Ta2IrB2 in Immm by r2SCAN -> bare intraband plasma frequency ħω_p 4.56 eV, minimum unscreened plasma energy over polarizations 3.88 eV, solar absorptance at zero transmittance 41 %, daylight transmittance of a 10 nm film 20 %, bandwidth of hyperbolic dispersion 0.00 eV, mean imaginary dielectric constant ε₂ due to interband transitions at wavelengths of 800 to 2500 nm 42
Ag2CuTaTe4 in P-42m by r2SCAN+SOC -> intrinsic thermopower at 600 K with a scattering rate proportional to the density of states 892 μV K⁻¹, intrinsic thermopower at 900 K with a scattering rate proportional to the density of states 599 μV K⁻¹
Cu(NH3)Cl in I213 by r2SCAN+SOC -> VB spin splitting 0.00 meV, conduction-electron spin splitting 0.00 meV
IrAg7 in Fm-3m, at 9 GPa by CHGNet 0.3.0 (machine-learned potential) -> average volume per atom 16 Å³/atom
Ta2Se8I in I422 by r2SCAN+rVV10 -> Drude plasma frequency 1.40 eV, rms Fermi velocity ⟨v_F²⟩^(1/2) 4.84 ×10⁵ m/s, resistivity–mean free path product (ρλ) 131 ×10⁻¹⁶ Ω m², lowest Drude plasma frequency 0.32 eV, maximum plasma frequency 2.38 eV, figure of merit ρλ along the optimal transport axis 45.6 ×10⁻¹⁶ Ω m² [measured: plasma energy = 1.2 eV (along c)]
PuMgBe2H8 in P-3 by r2SCAN -> electric field gradient (EFG) Vzz at magnesium nuclei -1.35 ×10²¹ V/m², (Vxx − Vyy)/Vzz at the Mg site 0.10, modulus of the magnesium nuclear quadrupole coupling e²Qq/h 6.48 MHz, highest Mg NQR frequency 1.94 MHz, electric field gradient (EFG) Vzz at beryllium nuclei 0.07 ×10²¹ V/m², (Vxx − Vyy)/Vzz at the Be site 0.42
La3InO6 in Cmc2_1 by r2SCAN -> electron effective mass 0.60 m_0
CaCu5-type SrPt5 by LDA -> E_form -0.5 eV/atom
In4AsP3 in I-42m by an optimally tuned hybrid (PBE-based) -> optimally tuned short-range exact-exchange fraction 21.9 %, spread of the Wannier function used for tuning 3.80 Å²
Sr2ZnGe2OS6 in P-421m by SevenNet-0 (machine-learned potential) -> second-order elastic constant C44 17.33 GPa, Poisson's ratio (Voigt–Reuss–Hill average) 0.294, longitudinal sound velocity vl (polycrystalline) 4.377 km s⁻¹, S-wave velocity of the polycrystalline material 2.366 km s⁻¹, elastic-constant Debye temperature TD 273.7 K
Ca5Ge2N6 in C2/m by r2SCAN shifted to the HSE06 gap -> direct absorption edge (α = 1 μm⁻¹) 3.70 eV, computed E_onset − Eg 0.29 eV, direct absorption edge (α = 10 μm⁻¹) 4.14 eV, coefficient of direct absorption for 589 nm light 0.00 per μm, limiting efficiency of a 0.5-micrometre-thick solar cell based on the direct absorption spectrum 0.5 %
FeGaIrO6 in P-31c, at 600 K by r2SCAN+U -> lattice heat conductivity 3.0 W/mK, lattice thermal conductivity κ_pure of isotopically pure material 3.1 W/mK, lattice contribution to the thermal conductivity with 100 nm grains 2.5 W/mK, phononic thermal diffusivity 0.83 mm²/s, isochoric heat capacity per unit volume 3.68 MJ/(m³ K), Cv-weighted anharmonic phonon linewidth as % of frequency 4.0
HfS3 in P2_1/m, +1% [010] uniaxial strain, lateral dimensions fixed by SCAN0 -> computed direct band gap 2.957 eV [measured: HfS3 (monoclinic ZrSe3-type, P21/m): smallest direct gap = 2.3 eV (nanostructure, UV-vis-NIR absorption)]
TiMoZn4 in F-43m by r2SCAN -> CIE 1976 lightness 80, CIELAB red-green coordinate a* 1, b* 0.00, C* (CIELAB color) 1
Y3Mg4Pd4 in Immm by r2SCAN -> small-sphere absorption in water over the 400–700 nm range 28 μm²/μm³, small-sphere absorption in water over the 700–1350 nm range 4.1 μm²/μm³
FeAlH3 in Cmcm by r2SCAN+rVV10 -> average Fe Bader charge -1.08 e, average Al Bader charge 2.19 e, average H Bader charge -0.37 e
TlSbF6 in R-3 by LDA (remark: without LO-TO splitting) -> highest-frequency Γ mode without LO–TO splitting 597 cm-1
EuRuCdH6 in F-43m by HSE06 -> computed smallest direct gap 1.77 eV
Li5ReO6 in C2/m, interstitial O, in the growth that favours it most by r2SCAN with HSE06 band edges -> energy of defect formation with the Fermi level at the gap centre 2.87 eV
Fm-3m scandium arsenide (100)/P-3m1 Cs2PtC2(10-10) by r2SCAN+rVV10 -> shortest film–substrate distance 3.63 Å, dipole-induced potential shift at the interface 2.72 eV
amorphous Ge35S35Te30 by r2SCAN+rVV10 (remark: a learned potential made the glass) -> dens. 4.186 g/cc, Young's modulus 20.880 GPa, CN_avg 2.710, average bond distance 2.440 Å, formation energy relative to the pure elements -0.113 eV/atom
ZnS in R3m, under biaxial strain of +3% in the (0001) plane by PET-OMAD-S (machine-learned potential) -> frequency of the lowest Γ-point optical mode (negative values denote imaginary frequencies) 57.39 cm-1
AgVF6 in C2/m, p-type carriers by HSE06+SOC -> thermoelectric power at 600 K and a carrier density of 1e+18 cm⁻³ 796 μV K⁻¹, thermoelectric power at 600 K and a carrier density of 1e+19 cm⁻³ 598 μV K⁻¹, thermoelectric power at 600 K and a carrier density of 1e+20 cm⁻³ 400 μV K⁻¹, thermoelectric power at 600 K and a carrier density of 1e+21 cm⁻³ 212 μV K⁻¹
Mo4C2SiGe in P-6m2 by PET-OMat-S (machine-learned potential) -> frequency of the lowest Γ-point optical mode (negative values denote imaginary frequencies) 82.48 cm-1
WRu7 in P-6m2 by r2SCAN -> maximum phonon frequency 268 cm-1, average phonon frequency 189 cm-1, θD (from mean phonon frequency) 364 K, width of the widest forbidden frequency range between phonon bands 0 cm-1, zero-point energy 35.2 meV per atom, specific heat cv at 298 K 0.208 J g⁻¹ K⁻¹
B0.9Pr0.1O1.5/gallium nitride by dielectric-dependent PBE0 (remark: a learned potential made the glass; 4f levels left out) -> computed insulator band gap 9.089 eV
Pb3CdSSe3 in Imm2, (001) biaxial strain, ε∥ = +1%, ε⊥ = 0 by rVV10 -> frequency of the lowest Γ-point optical mode (negative values denote imaginary frequencies) 17.78 cm-1
ScZn2 in P-62m by r2SCAN -> electric field gradient (EFG) Vzz at scandium nuclei 1.45 ×10²¹ V/m², (Vxx − Vyy)/Vzz at the Sc site 0.84, modulus of the scandium nuclear quadrupole coupling e²Qq/h 7.74 MHz, highest Sc NQR frequency 1.53 MHz
Sc5MgAg3 in P6_3/mcm by r2SCAN -> occupation n_3d per Sc atom 1.9, centroid of the occupied Sc 3d PDOS (EF = 0) -1.23 eV, occupation n_4d per Ag atom 9.7, centroid of the occupied Ag 4d PDOS (EF = 0) -5.25 eV
hexagonal SrAl2O4 in P6_3 by r2SCAN -> average volume per atom 14 Å³/atom [measured: volume = 13.96 Å³/atom (diffraction)]
RbK2VO4 in I-42m by r2SCAN -> average Rb Bader charge 0.87 e, average K Bader charge 0.85 e, average V Bader charge 2.22 e, average O Bader charge -1.20 e
BaFe2TiO6 in R3m by r2SCAN+U -> crystallographic density Dx 5.51 g/cc, decomposition energy (negative if stable) 41 meV per atom